- SrCuZnGe2 in I-4m2, tetragonal: DFT (r2SCAN) average imaginary part of the interband relative permittivity (800–2500 nm) 13
- Ni2VGa in Fm-3m, cubic: DFT (r2SCAN) average on-site force constant of Ni 74 N/m, average on-site force constant of V 153 N/m, average on-site force constant of Ga 157 N/m
- lithium(110)/Ti4O5(001) interface, lattice match 2: r²SCAN+rVV10 interfacial work of separation 1.63 J/m2, minimum distance across the interface d_min 1.89 Å, ΔΦ (film relative to the substrate) 1.18 eV
- Sc3TlB in Pm-3m, cubic: DFT (r2SCAN) unscreened Drude plasma frequency ħω_p 2.84 eV, lowest plasmon energy 7.79 eV, opaque-surface solar absorptance α_sol 52 %, luminous transmittance of a 10 nm thick film 28 %, average imaginary part of the interband relative permittivity (800–2500 nm) 22
- Ti3CoAu in Cmcm, orthorhombic: DFT (r2SCAN) ρ × λ (worst axis) 32.0 ×10⁻¹⁶ Ω m², spin polarization of the current 0.0 %
- SrPtSn in P2_13, cubic: DFT-PBEsol volume 27.9 A^3/atom [observed: SrPtSn (Pnma): volume 23.97 Å³/atom (diffraction)]
- Rb2WBr6 in Fm-3m, cubic: DFT (r2SCAN) shear modulus 4 GPa, elastic modulus (E) 11 GPa
- ZnMnO(AsO4) in Pnma, orthorhombic: r²SCAN+U manganese site moment 3.37 Bohr magnetons
- Ac2ZnCrO6 in P4/mmm, tetragonal: r²SCAN+U basal-plane hole effective mass 0.87 m0, hole effective mass along c 1.2 m0
- BaIrP in P2_13, cubic: r²SCAN + spin-orbit coupling (remark: The undoped crystal's own electrons and holes change the coefficient by 10 μV/K or more up to 10²¹ per cm³ at 300 K, up to 10²¹ at 600 K and up to 10²¹ at 900 K, and the second set's often at heavier doping and lower temperature too. Those values, of which some even have their sign reversed, hang on the overlap, and on giving electrons and holes the same relaxation time. r2SCAN can close a real gap. HSE06 gives these bands no gap) intrinsic carrier concentration at room temperature 1.2e+21 cm^-3, intrinsic carrier concentration at 600 K 1.2e+21 cm^-3, intrinsic carrier concentration at 900 K 1.3e+21 cm^-3
- Y5GaAl2 in I4/mcm: DFT (r2SCAN) ρ × λ (worst axis) 63.0 ×10⁻¹⁶ Ω m², spin polarization of the current 8 %
- Al2HfO5 glass, electrons trapped by the film itself: hybrid DFT (HSE06) (remark: this method missed its lab check; a learned potential made the glass) standard deviation of the site distribution of vertical levels for the -1 to 0 transition, referenced to the valence band top 0.39 eV, standard deviation of the site distribution of vertical levels for the -2 to -1 transition, referenced to the valence band top 0.68 eV
- SrCaTiNbO6 in F-43m: DFT (r2SCAN) volume 12.3 A^3/atom
- Li3Sr2HgSb4 in P-4m2, tetragonal: r²SCAN+rVV10 DOS at EF with SOC 0.08 per eV per atom
- monoclinic ZrO2 in P2_1/c, monoclinic, chlorine–calcium complex (Cl(O)–Ca(Zr)): hybrid DFT (HSE06) (remark: the host may rearrange around Ca_Zr–Cl_O(+1)) (-/+) CTL above the VBM 1.22 eV, (-/+) CTL below the CBM 3.99 eV
- Ca4MgTe5 (10-14) in R-3m, rhombohedral, terminated by Te (out of CaTe), with Ca (out of CaTe), Te (out of CaTe), Ca (out of CaTe) and MgTe beneath, from the bulk band edges: r²SCAN+rVV10 surface ionization potential (IP) 5.59 eV
- C5H16Cl2MgO9P2 (1-10) in P-1, triclinic, terminated by H (out of H2O3), with 2 H (out of H3Cl), H (out of HO), C (out of CHP2O), H (out of H2O), C (out of CH), 2 H (out of H2O2), C (out of CH), H (out of 3 H), CO, 2 H (out of 3 H), H (out of CH), 2 O (out of H2O2), H (out of CH), HO (out of H2O), HP2O (out of CHP2O), HOCl (out of H4OCl), HO3 (out of H2O3) and CCl beneath, from the bulk band edges: hybrid DFT (HSE06) surface ionization potential (IP) 7.07 eV
- TlHgBr2F in P2_1/m, monoclinic: r²SCAN+rVV10 valence band DOS mass 2.8 m0, effective density of states in the valence band at room temperature 1.2e+20 cm^-3, energy separation ΔE to the next valence band 0.14 eV
- TaMo2N in C2/m, on the lattice of TaV2N: MACE-MPA-0 (machine-learned potential) lowest optical phonon frequency at Γ (imaginary shown as negative) 143.2 cm-1
- InCl5 in P2/m, monoclinic: hybrid DFT (HSE06) calculated Eg^dir 3.19 eV, calculated band gap in the presence of spin-orbit coupling 3.14 eV
- CaMn2PuO6 in R3: r²SCAN+U net magnetic moment μ 1.20 μ_B/atom
- Ti3Sn in Pm-3m, cubic, (001) plane strained biaxially by +0.8%: r²SCAN+SOC mean magnitude of the group velocity on the Fermi surface 1.834 10⁵ m/s, strain energy 0.689 meV atom⁻¹, mean in-plane stress σ∥ (positive = tensile) 0.649 GPa
- CoGeTeO6 in Cmm2: r²SCAN+U formation enthalpy -1.45 eV atom⁻¹
- K2Np2PuS6 in C2/m, monoclinic: r²SCAN+rVV10 calculated Eg 0.00 eV